With PBE+D3, we obtain for chalcopyrite CuInSe2 in I-42d an isotropic shear modulus of 21.2 GPa, an effective isotropic Young modulus Y of 57.0 GPa, an isotropic Poisson ratio ν of 0.343, an elastic constant C11 of 76.5 GPa, an elastic constant C12 of 52.2 GPa and an elastic constant C13 of 52.3 GPa. Experimentally, it has a shear modulus of 21.81 GPa (polycrystal, 295 K, from pulse-echo speeds of sound), a Young's modulus of 68.8 GPa (chalcopyrite, ultrasound) and a Poisson's ratio of 0.35 (polycrystal, 295 K, from pulse-echo speeds of sound). With rev-vdW-DF2, we obtain for zinc-blende CuCl in F-43m an isotropic shear modulus of 8.18 GPa, an effective isotropic Young modulus Y of 23.3 GPa, an isotropic Poisson ratio ν of 0.427, an elastic constant C11 of 60.0 GPa, an elastic constant C12 of 50.2 GPa and an elastic constant C13 of 50.2 GPa. In experiments on it, the shear modulus is 8.9 GPa, the Young's modulus is 24.8 GPa, the Poisson's ratio is 0.396 (zincblende, Hill average from single-crystal stiffnesses, ultrasonic pulse), the C11 is 45.5 GPa (cubic) and the C12 is 36.3 GPa (single crystal, 300 K). Calculations on C15 NbCr₂ in Fd3̄m with r2SCAN+D3 yield an isotropic shear modulus of 64.5 GPa, an effective isotropic Young modulus Y of 178 GPa, an isotropic Poisson ratio ν of 0.381, an elastic constant C11 of 318 GPa, an elastic constant C12 of 215 GPa and an elastic constant C13 of 215 GPa. As measured, it has a shear modulus of 81.7 GPa (experiment quoted from Thoma et al. 1997), a Young's modulus of 220 GPa (Laves, 298 K, approximate value) and a Poisson's ratio of 0.32 (experiment quoted from Thoma et al. 1997). With revTPSS, we obtain for antifluorite Mg₂Ge an isotropic shear modulus of 44.9 GPa, an effective isotropic Young modulus Y of 105 GPa, an isotropic Poisson ratio ν of 0.172, an elastic constant C11 of 114 GPa, an elastic constant C12 of 23.0 GPa and an elastic constant C13 of 23.0 GPa. Experiment gives it a shear modulus of 46.8 GPa (Voigt average from measured stiffnesses), a C11 of 117.9 GPa and a C12 of 23 GPa (single crystal, 298 K, adiabatic). With LAK, we obtain for AuIn2 in Fm-3m an isotropic shear modulus of 18.3 GPa, an effective isotropic Young modulus Y of 47.9 GPa, an isotropic Poisson ratio ν of 0.307, an elastic constant C11 of 61.0 GPa, an elastic constant C12 of 31.5 GPa and an elastic constant C13 of 31.5 GPa. With AM05, we obtain for rock-salt CaSe in Fm3̄m an isotropic shear modulus of 33.8 GPa, an effective isotropic Young modulus Y of 82.8 GPa, an isotropic Poisson ratio ν of 0.223, an elastic constant C11 of 112 GPa, an elastic constant C12 of 18.8 GPa and an elastic constant C13 of 18.8 GPa. With HSE06+D3, we obtain for orthorhombic OsB2 in Pmmn an isotropic shear modulus of 202 GPa, an effective isotropic Young modulus Y of 510 GPa, an isotropic Poisson ratio ν of 0.263, an elastic constant C11 of 646 GPa, an elastic constant C12 of 196 GPa and an elastic constant C13 of 134 GPa. Experiment gives it a Young's modulus of 410 GPa (polycrystal, nanoindentation). With PBE, we obtain for ErVO₄ in I4₁/amd an isotropic shear modulus of 51.9 GPa, an effective isotropic Young modulus Y of 138 GPa, an isotropic Poisson ratio ν of 0.328, an elastic constant C11 of 239 GPa, an elastic constant C12 of 48.2 GPa and an elastic constant C13 of 85.4 GPa. In experiments on ErVO4 (I41/amd), the C11 is 256.6 GPa (Brillouin scattering), the C12 is 53 GPa (Brillouin scattering) and the C13 is 79 GPa (Brillouin scattering). With r2SCAN0, we obtain for rutile FeF₂ in P4₂/mnm an isotropic shear modulus of 36.7 GPa, an effective isotropic Young modulus Y of 99.5 GPa, an isotropic Poisson ratio ν of 0.355, an elastic constant C11 of 131 GPa, an elastic constant C12 of 103 GPa and an elastic constant C13 of 96.8 GPa. Experiment gives it a C11 of 121.1 GPa (298 K), a C12 of 98.72 GPa (1.5 K) and a C13 of 93.04 GPa (1.5 K).